Simulation summary

KHgTlSe (F-43m) was studied in DFT-HSE06, where its computed minimum direct band gap equals 1.71 eV, its computed band gap including spin-orbit coupling equals 1.22 eV and its computed smallest direct gap including spin–orbit coupling (SOC) equals 1.22 eV. Within DFT-HSE06, r-BN (R3m) is found to have a computed minimum direct band gap of 6.11 eV. As measured, BN (hexagonal (h-BN), P63/mmc) has a smallest direct gap of 6.4 eV (film, 300 K, photocurrent spectroscopy). Within DFT-HSE06, Ag2IrCl6 (R-3) is found to have a computed minimum direct band gap of 0.27 eV. K3FeO3 (C2/m) was studied in DFT-HSE06, where its computed minimum direct band gap equals 3.65 eV. Within PBE0, Bi2I4O13 (P212121) is found to have a computed minimum direct band gap of 5.38 eV. Sr3CaRhO6 (R-3c) was studied in DFT-HSE06, where its computed minimum direct band gap equals 1.51 eV. MgTe (F-43m) was studied in DFT-HSE06, where its computed minimum direct band gap equals 3.28 eV. When it is measured, the band gap is 3.67 eV (2 K). Rb2PtNp3O12 (R-3m) was studied in r2SCAN+U, where its computed minimum direct band gap equals 1.51 eV and its computed band gap including spin-orbit coupling equals 1.26 eV. Within DFT-r2SCAN, NASICON-type BaTi4(PO4)6 is found to have a computed minimum direct band gap of 3.38 eV. CaBi2Se4 (Pm) was studied in DFT-HSE06, where its computed minimum direct band gap equals 1.12 eV and its computed band gap including spin-orbit coupling equals 0.55 eV. Within r2SCAN+rVV10, K2U2PuSe6 (C2/m) is found to have a computed minimum direct band gap of 0.15 eV and a computed band gap including spin-orbit coupling of 0.15 eV. Within DFT-HSE06, SrMo2O4(AsO4)2 (P21/c) is found to have a computed minimum direct band gap of 4.43 eV and a computed band gap including spin-orbit coupling of 4.34 eV. Within r2SCANh, LiZr2N3 (P-3m1) is found to have a computed minimum direct band gap of 3.44 eV, a computed band gap including spin-orbit coupling of 2.80 eV, a D_calc of 5.42 g cm⁻³ and a ΔE vs. competing phases of 49 meV/atom. Within GW (G₀W₀@HSE06), ZnSnSb2 (I-42d) is found to have a computed minimum direct band gap of 0.63 eV, a renormalisation factor Z at the valence-band maximum of 0.76 and a CBM quasiparticle weight Z of 0.77. Experiment gives ZnSnSb2 (I-42d) a band gap of 0.4 eV (chalcopyrite, 298 K). CaU2O6 (Immm) was studied in r2SCAN+U, where its computed minimum direct band gap equals 1.22 eV and its computed band gap including spin-orbit coupling equals 1.04 eV. CoScZrO5 (P-1) was studied in r2SCAN+U, where its computed minimum direct band gap equals 2.83 eV. AgCdInS3 (Cm) was studied in DFT-HSE06, where its computed minimum direct band gap equals 1.25 eV and its computed band gap including spin-orbit coupling equals 1.24 eV. SeBrCl3 (Cc) was studied in DFT-HSE06, where its computed minimum direct band gap equals 3.33 eV and its computed band gap including spin-orbit coupling equals 3.20 eV. Within DFT-r2SCAN, Tl2RuOF5 (I4mm) is found to have a computed minimum direct band gap of 1.22 eV and a computed band gap including spin-orbit coupling of 1.13 eV. AgGaCr2O8 (P-3) was studied in DFT-HSE06, where its computed minimum direct band gap equals 3.16 eV and its computed band gap including spin-orbit coupling equals 3.04 eV. Al2SeS2 (C2/m) was studied in DFT-HSE06, where its computed minimum direct band gap equals 3.09 eV and its computed band gap including spin-orbit coupling equals 2.86 eV. Zn2PaNpO8 (C2/m) was studied in DFT-r2SCAN, where its computed minimum direct band gap equals 0.96 eV and its computed band gap including spin-orbit coupling equals 0.79 eV. CaNi(SO4)2 (C2/m) was studied in DFT-HSE06, where its computed minimum direct band gap equals 5.66 eV. Within DFT-r2SCAN, Ba2SrOs3O12 (R-3m) is found to have a computed minimum direct band gap of 0.24 eV.